La$_{2}$Fe$_{3}$B$_{5}$ (No. 5) was studied in DFT (r2SCAN), where its formation enthalpy equals -0.28 eV per atom.
Ca$_{2}$AgGa$_{4}$Al$_{3}$ (No. 115) was studied in DFT (r2SCAN), where its DOS at the Fermi level equals 0.22 per eV per atom.
Mobile electrons in Sr(OH)$_{2}$·H$_{2}$O (No. 26) was studied in r2SCAN + spin-orbit coupling, where its peak relaxation-time-normalized power factor at room temperature equals 2.9 ×10¹⁰ W/(m K² s), its peak relaxation-time-normalized power factor at 600 K equals 8.1 ×10¹⁰ W/(m K² s) and its peak relaxation-time-normalized power factor at 900 K equals 15 ×10¹⁰ W/(m K² s).
FeGa$_{4}$Al (No. 140) (+3% uniaxial strain along [110], other dimensions held) was studied in DFT (r2SCAN), where its net spin moment equals 0.26 μ_B/atom.
amorphous Sn71In20Ga9 oxide was studied in r2SCAN+rVV10 (remark: a learned potential made the glass), where its 300 K min. thermal conductivity (Cahill-Pohl) equals 0.97 W/m·K, its Cahill-Pohl minimum thermal conductivity at high temperature equals 1.1 W/m·K, its longitudinal acoustic (LA) sound velocity v$_{LA}$ equals 5.31 km/s and its transverse sound velocity equals 2.71 km/s.
SrAuScTe3 (Cmcm) was studied in r2SCAN+rVV10, where its average Sr Bader charge equals 1.49 e, its average Au Bader charge equals -0.46 e, its average Sc Bader charge equals 1.71 e and its average Te Bader charge equals -0.91 e.
Within TASK, La$_{3}$YO$_{6}$ (No. 156) is found to have a calculated lowest direct band-gap energy E$_{dir}$ of 5.316 eV.
Measurements on La2O2S (P-3m1) find a formation enthalpy of -1724 kJ/mol (powder, average of compiled experimental values). Within DFT (r2SCAN), La2O2S (P63/mmc) is found to have a formation enthalpy of -3.43 eV per atom.
When CrAs (Pnma) is measured, the ordered moment is 1.7 μB (MnP type, for Cr, double-helical magnetic order). Within DFT (PBE), CrAs (Pnma) is found to have a spin contribution to the Cr magnetic moment of 2.14 μB and a spin contribution to the As magnetic moment of 0.01 μB.
Within r2SCAN+rVV10 shifted to the HSE06 gap, BaUI$_{6}$ (No. 9) is found to have a long-wavelength limit of the optical refractive index n$_{∞}$ of 1.99, an electronic part of the relative permittivity (ε$_{el}$) of 3.95, an index of refraction n for 589 nm light of 2.07, a Δn (long-wavelength limit) of 0.029, an optical birefringence at 589 nm of 0.034 and a photon energy hν at the 1 per micron onset of direct absorption of 2.55 eV.
Within r2SCAN+rVV10 and r2SCAN, 2H-MoSe$_{2}$ (No. 194) is found to have a Froehlich coupling parameter of the electron polaron of 0.026, a binding energy of the electron polaron of 0.94 meV, an electron polaron effective mass of 0.59 mₑ, a dimensionless Fröhlich hole–phonon coupling constant of 0.032, a hole-polaron binding energy E$_{b}$ of 1.2 meV and a hole polaron effective mass of 0.93 mₑ.
Within SevenNet-0 (machine-learned potential), Ti$_{2}$TaNbBi$_{2}$ (No. 99) (1 + 1 superlattice) is found to have a volume of 20.1 Å³/atom.
The (100) surface of TaCoNi (I4mm) (4.7 Å film) was studied in MVS (remark: doubtful), where its net spin moment equals 0.23 μ_B/atom.
Within DFT (r2SCAN), ZrNb$_{3}$Sn$_{2}$C$_{2}$ (No. 156) is found to have a Sn 5p PDOS per atom integrated over occupied states of 2.7, a centre of gravity of the occupied Sn 5p states with respect to the Fermi energy of -3.52 eV, a C 2p PDOS per atom integrated over occupied states of 3.2 and a centre of gravity of the occupied C 2p states with respect to the Fermi energy of -4.39 eV.
Ac$_{2}$MnCrO$_{6}$ (No. 65) was studied in r2SCAN+U, where its formation enthalpy equals -3.08 eV per atom.
BaCuScS$_{3}$ (No. 63) was studied in r2SCAN + spin-orbit coupling (remark: The undoped crystal's own electrons and holes change the coefficient by 10 μV/K or more up to 10¹⁸ per cm³ at 900 K, and the second set's often at heavier doping and lower temperature too. Those values hang on the gap, and on giving electrons and holes the same relaxation time. r2SCAN usually makes a gap too narrow. HSE06 gives these bands a gap of 1.76 eV), where its intrinsic carrier conc. (T = 600 K) equals 2.4e+15 cm⁻³ and its intrinsic carrier conc. (T = 900 K) equals 1.6e+17 cm⁻³.
Within PET-OMAD-S (machine-learned potential), LaAgIn$_{5}$ (No. 123) is found to have a stiffness matrix element C44 of 17.64 GPa, a Hill-averaged Poisson ratio of 0.351, a polycrystalline longitudinal elastic wave velocity v$_{l}$ of 3.196 km/s, a polycrystalline shear wave velocity of 1.532 km/s and a Debye temperature from elastic constants of 175.7 K.
Within r2SCAN+rVV10 with HSE06 band edges, P63/mmc Ti3Al(0001) on F-43m SiGe(110) (remark: this method failed a lab check: a barrier's change between two metals on one substrate) is found to have an n-type Schottky barrier of 0.602 eV and a p-type Schottky barrier of 0.406 eV.
Within RS-DDH, C16H6Cl2N4 (P21/c) (at 4 GPa) is found to have a calculated lowest direct band-gap energy E$_{dir}$ of 2.561 eV.
Within r2SCAN+rVV10, monoclinic CeCu2Se3 (P21/m) is found to have a minimum Cu–Se interatomic distance of 2.37 Å and a minimum Ce–Se interatomic distance of 2.77 Å.
A barium vacancy defect in BaMg$_{5}$As$_{4}$ (No. 164) (in the growth that favours it most) was studied in r2SCAN with HSE06 band edges, where its formation energy for E$_{F}$ in the middle of the band gap equals 0.72 eV.
Within DFT (r2SCAN), RhPdZnIn (No. 47) is found to have a DOS at the Fermi level of 0.22 per eV per atom.
triclinic CuWO4 (P-1) was studied in r2SCAN shifted to the HSE06 gap, where its refractive index (589 nm, 35° from c) equals 2.12, its refractive index n at 27° from [010] (λ = 589 nm) equals 2.39 and its principal refractive index at 589 nm (38° from a) equals 2.46.
Within DFT (r2SCAN), CaMg$_{2}$Pd$_{4}$Sn (No. 166) is found to have a DOS at the Fermi level of 0.32 per eV per atom.